DFT results

Task: estimate the r²SCAN result for Pb2Y2O7 (Fd-3m).
Answer: V/N 13.8 Å³ per atom

Q: What does optB86b-vdW give for hexagonal potassium strontium antimonide KSrSb (P6_3/mmc)?
A: The V/N is 34.3 Å³ per atom.

Task: estimate the r²SCAN result for Cs2TiCl6 (Fm-3m) (-0.8% biaxial strain in the (001) plane).
Answer: V/N 30.2 Å³ per atom
In the lab, unstrained Cs2TiCl6 (Fm-3m) shows a volume of 29.64 Å³/atom (diffraction).

Task: estimate the r²SCAN result for NaAl(SO4)2 (C2/m).
Answer: V/N 11.6 Å³ per atom

Q: What does r²SCAN give for tetragonal potassium manganese copper phosphide KMn2CuP2 (P4/nmm)?
A: The V/N is 18.5 Å³ per atom.

Q: What does r²SCAN give for Li7Rh (P4/mmm)?
A: The V/N is 16.5 Å³ per atom.

Task: estimate the r²SCAN result for CsSnF3 (R3c).
Answer: V/N 23.3 Å³ per atom
As measured, CsSnF3 (P21/c) has a volume of 22.72 Å³/atom (296 K, diffraction).

Task: estimate the PBEsol result for Heusler LuNi2Sn (Fm-3m).
Answer: V/N 15.7 Å³ per atom
Measurements on LuNi2Sn (Fm-3m) find a volume of 15.97 Å³/atom (diffraction).

Q: What does vdW-DF-cx give for orthorhombic potassium indium bromide KInBr2 (Pmmn)?
A: The V/N is 35.5 Å³ per atom.

Task: estimate the r²SCAN result for tetragonal magnesium gallium silicide MgGaSi (P4/nmm).
Answer: V/N 18.8 Å³ per atom

Q: What does r2SCAN+rVV10 give for tetragonal Lu2O2(SO4) (I-42m)?
A: The V/N is 11.9 Å³ per atom.

Q: What does HSE06 give for CuAlSbCl (Pmm2)?
A: The V/N is 25.8 Å³ per atom.

Q: What does r2SCAN+U give for Mn7O12 (P-1)?
A: The V/N is 10.9 Å³ per atom.

Q: What does r²SCAN give for hexagonal zirconium telluride ZrTe (P6_3/mmc)?
A: The V/N is 24.2 Å³ per atom.
When ZrTe (P-6m2) is measured, the volume is 23.63 Å³/atom (diffraction).

Task: estimate the r²SCAN result for HfCo5 (P63mc).
Answer: V/N 12.4 Å³ per atom

Task: estimate the r2SCAN+rVV10 result for CdSiP2 (Pmc21).
Answer: V/N 21.1 Å³ per atom

Q: What does r2SCAN+rVV10 give for hexagonal potassium thallium arsenide K3Tl3As2 (P-62m)?
A: The V/N is 33.1 Å³ per atom.

Q: What does LDA give for Pb2MoWO8 (I-4)?
A: The V/N is 14.0 Å³ per atom.

Task: estimate the r²SCAN result for rhombohedral MgTi2B2O2 (R-3m).
Answer: V/N 9.1 Å³ per atom

Q: What does LDA give for rock-salt NaF (Fm-3m) (at 1.5 GPa)?
A: The V/N is 10.9 Å³ per atom.
As measured, NaF (Fm-3m) at ambient pressure has a volume of 12.49 Å³/atom (341 K, diffraction).

Q: What does PBEsol give for trigonal palladium silver tin antimonide PdAgSnSb (P3m1)?
A: The V/N is 21.4 Å³ per atom.

Task: estimate the r²SCAN result for rhombohedral AgAuSn intermetallic (R3m).
Answer: V/N 20.5 Å³ per atom

Task: estimate the r²SCAN result for orthorhombic K2AgBi intermetallic (Cmcm).
Answer: V/N 35.8 Å³ per atom
As measured, K2AgBi (C2221) has a volume of 35.01 Å³/atom (diffraction).

Task: estimate the r²SCAN result for hexagonal LaIrIn intermetallic (P-62m).
Answer: V/N 23.3 Å³ per atom

Task: estimate the PBE result for zinc blende BP (F-43m) (under 10 GPa pressure).
Answer: V/N 11.1 Å³ per atom
Measurements on BP (F-43m) at ambient pressure find a volume of 11.77 Å³/atom (diffraction).

Q: What does r2SCAN+rVV10 give for 2H-TaS2?
A: The V/N is 19.5 Å³ per atom.
As measured, TaS2 (P63/mmc) has a volume of 19.18 Å³/atom (diffraction).

Q: What does PET-OMAD-S (machine-learned potential) give for antifluorite Na2S (Fm-3m) (+2% biaxial strain in the (001) plane)?
A: The V/N is 23.6 Å³ per atom.
As measured, unstrained Na2S (Fm-3m) has a volume of 23.39 Å³/atom (diffraction).

Task: estimate the PBEsol result for KNaIn2Te4 (I422).
Answer: V/N 31.7 Å³ per atom

Q: What does r2SCAN+D4 give for orthorhombic YSeF (Cmcm)?
A: The V/N is 20.7 Å³ per atom.
Experiment gives YSeF (Pnma) a volume of 21.28 Å³/atom (diffraction).

Task: estimate the PBE result for B2 CoGa (Pm-3m).
Answer: V/N 12.0 Å³ per atom
Experimentally, CoGa (Pm-3m) has a volume of 11.92 Å³/atom (diffraction).

Task: estimate the r2SCAN+U result for orthorhombic iron oxide Fe2O3 (Pnma).
Answer: V/N 11.1 Å³ per atom
Experiment gives Fe2O3 (R-3c) a volume of 10.06 Å³/atom (diffraction).

Q: What does r²SCAN give for Lu2MgSe4 (Fd-3m)?
A: The V/N is 26.8 Å³ per atom.